## Ca<sub>2</sub>C<sub>3</sub> (space group Pa-3)
r²SCAN results
D<sub>calc</sub>: 2.33 g/cc
formation energy ΔE<sub>cp</sub> relative to the most competing phases: 22 meV atom⁻¹
E<sub>coh</sub> per atom: 5.66 eV per atom

## Fm-3m YP(100) on P4/mmm K2PtCl4(111)
r2SCAN+rVV10 with HSE06 band edges results
remark: this method failed a lab check: a barrier's change between two metals on one substrate
n-SBH: 0.95 eV
p-SBH: 2.12 eV

## La2NiRuO6 (space group R-3)
r2SCAN+U results
oxygen electric field gradient (V<sub>zz</sub>): 6.74 ×10²¹ V/m²
O quadrupolar asymmetry parameter η<sub>Q</sub>: 0.19
magnitude of C<sub>Q</sub>(O): 4.17 MHz
highest NQR transition frequency for O: 1.24 MHz

## AlBiBa<sub>2</sub>Te<sub>3</sub>Se<sub>2</sub> (space group Pnma), gap: HSE06
Meep, on r2SCAN with the gap of HSE06 results
mask-induced best-focus difference between two pitches: 7.5 nm
dense-line contrast of the mask: 95.2 %

## BiLa<sub>6</sub>Sb<sub>2</sub>As<sub>3</sub> (space group C2/m)
r2SCAN+rVV10 results
modulus of elasticity in shear: 37.5 GPa
tensile modulus: 93.8 GPa
Poisson's coefficient ν: 0.25
D<sub>calc</sub>: 6.48 g/cc
bulk modulus B: 63.0 GPa
universal anisotropy index (5G_V/G<sub>R</sub> + K<sub>V</sub>/K<sub>R</sub> − 6): 1.1

## NiSrF<sub>4</sub>(081) surface (space group Cmc2<sub>1</sub>)
r2SCAN+U results
γ<sub>surf</sub>: 0.6 J m-2

## Os<sub>5</sub>Mo<sub>2</sub>Th<sub>3</sub> (space group R-3m)
r²SCAN results
volume per atom: 19 Å³/atom

## Na2SrBiF (space group P4/mmm)
HSE results
calculated electronic band gap: 0.8 eV

## SnY<sub>4</sub>Ge<sub>2</sub> (space group I-42d)
r²SCAN results
n(Y 4d) per atom summed over filled states: 2.0
Y 4d-band center vs. E<sub>F</sub> (occupied states): -2.29 eV
n(Sn 5s) per atom summed over filled states: 1.3
Sn 5s-band center vs. E<sub>F</sub> (occupied states): -7.58 eV
n(Sn 5p) per atom summed over filled states: 3.2
Sn 5p-band center vs. E<sub>F</sub> (occupied states): -2.11 eV

## Pb<sub>2</sub>RhHf<sub>6</sub> (space group P-62m)
r²SCAN results
DOS near E<sub>F</sub> (about ±0.2 eV): 0.706 states/eV per atom

## KBe<sub>2</sub>BO<sub>3</sub>F<sub>2</sub> (space group R32)
r²SCAN results
energy above the ground-state hull: 0.0 meV atom⁻¹
E<sub>coh</sub> per atom: 5.81 eV per atom
D<sub>calc</sub>: 2.44 g/cc
lab value: density = 2.41 g/cm³ (single crystal)

## AlScGe (space group I4/mmm)
HSE results
DOS near E<sub>F</sub> (about ±0.2 eV): 0.319 states/eV per atom

## MnCsO<sub>4</sub> (space group Pnma), V<sub>Cs</sub> (q = 0), Cs-rich
r²SCAN results
formation energy: 6.9 eV

## Cd<sub>2</sub>Pt<sub>3</sub> (space group I4/mmm)
r²SCAN results
majority-minus-minority spin polarisation of the current: 0.00 %
minimum plasma energy ħω_p over all directions: 4.93 eV
highest Drude plasma frequency along any direction: 7.02 eV
ρλ product: 10.1 10⁻¹⁶ Ω m²
minimum ρλ over the transport axes: 8.1 10⁻¹⁶ Ω m²
highest ρλ among the transport axes: 19.7 10⁻¹⁶ Ω m²

## TiPdIn2 (space group Cmcm)
r²SCAN results
Bader volume averaged over Ti sites: 13.7 Å3
Bader volume averaged over Pd sites: 21.9 Å3
Bader volume averaged over In sites: 21.3 Å3

## Nb<sub>13</sub>B<sub>2</sub>N<sub>5</sub> (space group P3)
r²SCAN results
net magnetic moment μ: 0.0 μB per atom

## Sn<sub>12</sub>MgLa<sub>4</sub> (space group Im-3m)
r²SCAN results
lanthanum electric field gradient (V<sub>zz</sub>): 1.89 ×10²¹ V/m²
La quadrupolar asymmetry parameter η<sub>Q</sub>: 0.00
magnitude of C<sub>Q</sub>(La): 9.40 MHz
highest NQR transition frequency for La: 2.02 MHz
magnesium electric field gradient (V<sub>zz</sub>): 0.00 ×10²¹ V/m²

## K<sub>3</sub>AsO<sub>3</sub>Se (space group P2<sub>1</sub>/m)
r2SCAN shifted to the HSE06 gap results
static index of refraction (electronic only): 1.74
high-frequency dielectric constant ε<sub>∞</sub>: 3.04
index of refraction n for 589 nm light: 1.78
optical birefringence (λ → ∞): 0.145
Δn(589 nm): 0.171
ν<sub>d</sub>: 26

## HP-Bi<sub>2</sub>O<sub>3</sub>, +0.8% biaxial strain in the (10-10) plane
HSE results
volume per atom: 17 Å³/atom
lab value: unstrained Bi2O3 (P-421c): volume = 16.91 Å³/atom (diffraction)

## GeS2 (space group P42/nmc), no spin
r2SCAN+rVV10 results
volume per atom: 22 Å³/atom
lab value: GeS2 (I-42d): volume = 22.88 Å³/atom (diffraction)

## W<sub>2</sub>NbTaSe<sub>8</sub> (space group P3m1), V<sub>W</sub> (q = 0) (site 1 of 2), 36-atom cell
r2SCAN+rVV10 results
average nearest-neighbor outward relaxation at the defect site: 0.060 Å
maximum host-atom displacement Δr<sub>max</sub>: 0.131 Å

## Ga<sub>6</sub>VY<sub>2</sub> (space group P-3m1)
r²SCAN results
elastic constant C<sub>11</sub>: 143 GPa
elastic constant C<sub>12</sub>: 51.0 GPa
elastic constant C<sub>13</sub>: 61.1 GPa
elastic constant C<sub>33</sub>: 148 GPa
elastic constant C<sub>44</sub>: 52.9 GPa
elastic constant C<sub>14</sub>: 3.7 GPa

## NiPd3AlSi3 (space group R3)
r²SCAN results
incompressibility: 175 GPa

## 2H-MoS<sub>2</sub> (space group P6<sub>3</sub>/mmc), V<sub>S</sub>
DD-RSH-CAM results
300 K emission peak width (FWHM) for capture of a VBM hole by the -1 charge state: 0.18 eV